First-principles data

double perovskite Sr2InReO6; r2SCAN; modulus of the Re atomic spin moment with SO coupling: 0.88 Bohr magnetons; net spin moment μS from a spin-orbit calculation: 1.93 μB per formula unit
CaAu4Al2 [I4/mmm]; r2SCAN; calcium electric field gradient (Vzz): 1.66 ×10²¹ V/m²; electric field gradient asymmetry η at the calcium nucleus: 0.00; modulus of the calcium nuclear quadrupole coupling e²Qq/h: 1.63 MHz; highest Ca NQR frequency: 0.350 MHz; aluminum electric field gradient (Vzz): -0.43 ×10²¹ V/m²; electric field gradient asymmetry η at the aluminum nucleus: 0.00
GaAlNP [P3m1]; HSE06; polycrystalline shear modulus in the Voigt-Reuss-Hill approximation: 67.50 GPa; VRH Young's modulus: 170.7 GPa; elastic stiffness coefficient c11: 205.5 GPa; elastic stiffness coefficient c12: 69.87 GPa; elastic stiffness coefficient c13: 69.45 GPa; elastic stiffness coefficient c33: 265.6 GPa
K2HgSnS4 [I-42m]; r2SCAN; formation enthalpy: -0.88 eV per atom
Y6MgAl5 [Cmmm]; r2SCAN (remark: metallic, and in good metals electrons carry most of the heat); electronic thermal conductivity κe at room temperature estimated using the Wiedemann-Franz law: 27 W/(m·K); bulk modulus divided by modulus of rigidity: 1.54; longitudinal sound velocity: 5.41 km s⁻¹; shear sound velocity: 3.19 km s⁻¹; vm: 3.54 km s⁻¹; characteristic Debye temperature Θ: 366 K; minimum lattice thermal conductivity κ_min: 0.79 W/(m·K)
wurtzite GaN [P63mc], (F_N–Mg_Ga) defect complex; HSE06 (remark: shallow levels aren't counted); highest stable charge state q_max: 1 e; lowest stable charge state: -1 e
CuHPO3·2H2O [P21/c]; r2SCAN+rVV10; energy above hull (E_hull): 117 meV per atom; atomization energy per atom: 4.05 eV per atom; calculated density: 2.86 g/cc
Ti2PdN [R-3m]; PBEsol; volume: 12.4 Å3/atom
Ag5AuSe4 [C2/m]; r2SCAN; average Bader volume per Ag atom: 19.1 Å3; average Bader volume per Au atom: 21.3 Å3; average Bader volume per Se atom: 24.4 Å3
TiCrMo2C2N2 [P-3m1], 2 + 2 superlattice; PBEsol; volume: 9.5 Å3/atom
AlB2-type HfB2; B3LYP; isotropic shear modulus: 240 GPa; effective isotropic Young modulus Y: 544 GPa; ν_iso: 0.134; elastic stiffness coefficient c11: 600 GPa; elastic stiffness coefficient c12: 68.6 GPa; elastic stiffness coefficient c13: 115 GPa [observed: shear modulus = 228 GPa, Young's modulus = 500 GPa (polycrystal), Poisson's ratio = 0.12 (298 K)]
CrSnTe3 [P21/m]; r2SCAN+rVV10; C11: 79.4 GPa; C12: 24.2 GPa; C13: 21.4 GPa; C22: 79.3 GPa; C23: 16.8 GPa; C33: 38.4 GPa
Zr3CN2 [C2/c]; r2SCAN; rigidity modulus: 173 GPa; Young's modulus (Y): 423 GPa; Poisson's ratio: 0.22; calculated density: 7.00 g/cc; modulus of hydrostatic compression: 251 GPa; universal anisotropy factor AU: 0.08
orthorhombic Bi2SiO5 [Cmc21]; HSE06; calculated electronic band gap: 4.02 eV
Y2CoIrB2N2 [P-4m2]; r2SCAN (remark: metallic, and in good metals electrons carry most of the heat); bulk modulus divided by modulus of rigidity: 1.88; longitudinal sound velocity: 6.66 km s⁻¹; shear sound velocity: 3.71 km s⁻¹; vm: 4.14 km s⁻¹; characteristic Debye temperature Θ: 538 K; minimum lattice thermal conductivity κ_min: 1.5 W/(m·K)
CuGe2Se4 [P-42m]; r2SCAN+rVV10; plasma energy ħω_p: 3.41 eV; vF,rms: 5.59 ×10⁵ m/s; bulk resistivity × electron mean free path: 24.6 ×10⁻¹⁶ Ω m²; lowest plasma frequency ωp: 2.56 eV; largest intraband plasma frequency: 3.76 eV; best-axis ρλ: 21.3 ×10⁻¹⁶ Ω m²
Ru2N [I41/amd]; r2SCAN; volume: 11.3 Å3/atom
Ca4SnS5 [I4], electrons; r2SCAN with spin–orbit coupling; Seebeck coefficient at 900 K and a carrier concentration of 1e+18 cm⁻³: -688 μV K⁻¹; Seebeck coefficient at 900 K and a carrier concentration of 1e+19 cm⁻³: -491 μV K⁻¹; Seebeck coefficient at 900 K and a carrier concentration of 1e+20 cm⁻³: -299 μV K⁻¹; Seebeck coefficient at 900 K and a carrier concentration of 1e+21 cm⁻³: -137 μV K⁻¹
Pb2(HF2)(PF6)F2 [P-1], valence-band holes; HSE06 with spin–orbit coupling; Seebeck coefficient at 600 K and a carrier concentration of 1e+18 cm⁻³: 743 μV K⁻¹; Seebeck coefficient at 600 K and a carrier concentration of 1e+19 cm⁻³: 544 μV K⁻¹; Seebeck coefficient at 600 K and a carrier concentration of 1e+20 cm⁻³: 347 μV K⁻¹; Seebeck coefficient at 600 K and a carrier concentration of 1e+21 cm⁻³: 155 μV K⁻¹
KPrTe2 [R-3m]; r2SCAN+rVV10; conduction-band effective mass: 0.48 m₀
TlGaNpBr6 [P42nm]; r2SCAN+U; average Bader volume per Tl atom: 33.5 Å3; average Bader volume per Ga atom: 25.3 Å3; average Bader volume per Np atom: 19.8 Å3; average Bader volume per Br atom: 42.0 Å3
NiAu3Zn6 [P21/m]; r2SCAN; average Bader volume per Ni atom: 12.8 Å3; average Bader volume per Au atom: 20.0 Å3; average Bader volume per Zn atom: 12.1 Å3
InAl4N2P3 [R3m], +2% biaxial strain in the (0001) plane, other dimensions held; optPBE-vdW; strain energy: 9.233 meV per atom; mean biaxial stress (tension positive): 4.078 GPa
SrKTlO2 [C2/m]; rVV10; average distance from Tl to its 3 nearest neighbors: 2.487 Å; average distance from K to its 3 nearest neighbors: 2.716 Å